DFT results

Q: What does r2SCAN give for rhombohedral SrMg2Ni9 [R-3m, rhombohedral]?
A: The bulk modulus is 130 GPa.

Task: estimate the r²SCAN+U result for tetragonal Ba2InWO6 [I4/mmm, tetragonal].
Answer: electron mass (in the ab plane) 3.1 m_e and electron mass (along c) 1.9 m_e

Task: estimate the r2SCAN result for cristobalite-type GeO2 [P41212, tetragonal] ((110) in-plane biaxial strain of +3%).
Answer: lowest optical phonon at the zone centre (negative if imaginary) 68.67 cm⁻¹, mean electronic relative permittivity 2.713 and long-wavelength refractive index (mean over directions) 1.647
In experiments on unstrained GeO2 (P42/mnm), the electronic permittivity is 4.1 (in the basal plane). In experiments on unstrained GeO2 (quartz, P3121), the refractive index is 1.735.

Q: What does r2SCAN give for orthorhombic MgAlCrS4 [Imma, orthorhombic]?
A: The largest spin moment within a sphere is 2.77 μB and the best other order less best altermagnet is -18 meV per magnetic atom.

Task: estimate the r2SCAN result for orthorhombic Y4Mg2C [Cmmm, orthorhombic].
Answer: reflectance (450 nm) 46 %, reflectance (550 nm) 51 %, reflectance (633 nm) 48 % and reflectance (650 nm) 49 %

Task: estimate the r2SCAN result for tetragonal Sc5GaAl2 [I4/mcm, tetragonal].
Answer: energy of formation -0.41 eV/atom

Q: What does r2SCAN give for orthorhombic Zr11Pt4Zn9 [Cmmm, orthorhombic]?
A: The plasma frequency is 2.52 eV, the rms Fermi velocity is 2.95 ×10⁵ m/s, the resistivity times mean free path is 25.7 ×10⁻¹⁶ Ω m², the lowest plasma frequency is 1.56 eV, the highest plasma frequency is 3.65 eV and the resistivity times mean free path along best axis is 14.1 ×10⁻¹⁶ Ω m².

Task: estimate the r²SCAN+rVV10 result for monoclinic Tl2HgBr2Cl2 [C2/m, monoclinic].
Answer: energy above hull 39 meV/atom, cohesive energy 2.48 eV/atom, density 6.46 g/cm³ and formation energy with spin-orbit coupling -0.846 eV/atom

Q: What does r²SCAN+rVV10 give for rhombohedral LaYSe2 [R3m, rhombohedral]?
A: The reflectance (450 nm) is 19 %, the reflectance (550 nm) is 25 %, the reflectance (633 nm) is 45 % and the reflectance (650 nm) is 50 %.

Q: What does r²SCAN+U shifted to the HSE06 gap give for triclinic BaCaCo2F8 [P-1, triclinic]?
A: The onset of direct absorption at 1 per μm is 5.47 eV, the computed onset above band gap is 0.04 eV, the onset of direct absorption at 10 per μm is 7.67 eV, the direct absorption at 589 nm is 0.00 per μm and the efficiency of an ideal solar cell 0.5 μm thick by direct absorption is 0.0 %.

Task: estimate the r2SCAN result for monoclinic Zn3Sn3Sb5P [Cm, monoclinic].
Answer: density 5.532 g/cm³, mean distance to the nearest neighbour 2.608 Å, lattice constant a 7.563 Å, lattice constant b 13.11 Å, lattice constant c 7.637 Å and β of the conventional cell 109.1 °

Q: What does HSE06 give for the (110) surface of tetragonal ZnGaAlTe4 [I-4, tetragonal] (a half layer of GaTe2 termination above Te, from the bulk band edges)?
A: The surface ionization energy is 6.09 eV.

Task: estimate the r²SCAN with HSE06 band edges result for the LaB6–diamond(110) interface (remark: this method failed its lab check).
Answer: electron barrier 4.33 eV and hole barrier 0.96 eV

Task: estimate the HSE06 result for orthorhombic RaGdCuS3 [Cmcm, orthorhombic].
Answer: computed band gap 2.20 eV

Q: What does r2SCAN give for rhombohedral Y6CmO12 [R-3, rhombohedral]?
A: The energy of formation is -3.52 eV/atom.

Q: What does r²SCAN with HSE06 band edges give for the hydrogen interstitial in trigonal SrMg2S3 [P-3m1, trigonal] (growth conditions giving the lowest defect formation energy)?
A: The formation energy with Fermi level in mid gap is 1.64 eV.

Task: estimate the r2SCAN result for Hf3Pt4Bi4 [I-42m].
Answer: r2SCAN gap without the coupling 0.35 eV

Q: What does r2SCAN give for BaMg2IrGe [P4/mmm]?
A: The site moments (Ba) is 0.08 μB and the site moments (Ir) is 0.11 μB.

Q: What does r²SCAN+rVV10 with HSE06 band edges give for F on Te's site in Ag2GeTeS2 [Imm2] (in the growth that favours it most)?
A: The formation energy with Fermi level at valence band top (charge +1) is 1.03 eV, the formation energy with Fermi level at valence band top (charge 0) is 1.42 eV and the formation energy with Fermi level at valence band top (charge -1) is 2.03 eV.

Q: What does r²SCAN+U give for monoclinic Ba3HfV2O9 [C2, monoclinic] (absolute temperature 600 K)?
A: The median free path (heat carriers) is 18 nm, the median speed (heat carriers) is 3.0 km/s and the median lifetime (heat carriers) is 5.3 ps.

Task: estimate the r²SCAN+rVV10 with HSE06 band edges result for a film of Pd(111) on LiTaO3(10−10).
Answer: electron barrier 2.10 eV

Task: estimate the r²SCAN with HSE06 band edges result for a holmium-for-silver substitution in monoclinic AgZnPO4 [P21/c, monoclinic] (growth conditions giving the lowest defect formation energy) (remark: further charges may be stable).
Answer: formation energy with Fermi level at valence band top (charge +2) 0.01 eV

Q: What does r2SCAN give for tetragonal BaAg3In4 [P4/mmm, tetragonal]?
A: The colour CIELAB (L*) is 86, the colour CIELAB (a*) is 1, the colour CIELAB (b*) is 0.00 and the colour CIELAB (C*) is 1.

Task: estimate the r²SCAN + SOC result for Tl3La3ZrS8 [R-3m].
Answer: r2SCAN gap with the coupling 1.57 eV

Task: estimate the r2SCAN result for orthorhombic GdCrS3 [Pnma, orthorhombic].
Answer: mean electron mass 0.56 m_e

Q: What does r²SCAN+rVV10 give for triclinic C18H14CuN8O8S2 [P-1, triclinic]?
A: The energy of formation is -0.31 eV/atom.

Q: What does LDA give for hexagonal Cs3Cl2Br [P-6m2, hexagonal] (-0.8% uniaxial deformation along [0001])?
A: The energy relative to the unstrained cell is 0.199 meV/atom and the uniaxial stress, positive in tension is -0.199 GPa.

Task: estimate the r2SCAN result for defect chalcopyrite CdAl2S4 [I-4].
Answer: electron Frohlich coupling 0.873, electron polaron binding 35 meV, electron polaron mass 0.34 m_e and mean longitudinal polar phonon 40 meV

Task: estimate the r2SCAN result for hexagonal Zr3NiAu2Zn3 [P-62m, hexagonal].
Answer: elastic constant (C11) 193 GPa, elastic constant (C12) 101 GPa, elastic constant (C13) 130 GPa, elastic constant (C33) 145 GPa and elastic constant (C44) 71.9 GPa

Task: estimate the r2SCAN result for trigonal BaZnO2 [P3121, trigonal].
Answer: refractive indices for light polarised (across c) 1.965 and refractive indices for light polarised (along c) 1.977

Q: What does PBEsol give for LiFeSe2 [I41/amd]?
A: The volume is 16.9 Å³/atom.

Task: estimate the r²SCAN+rVV10 result for triclinic C10H4Br4N2 [P-1, triclinic].
Answer: electron mass (at 6° from a) 4.3 m_e, electron mass (at 10° from the normal to the ab plane) 13 m_e and electron mass (at 4° from the normal to the ac plane) 17 m_e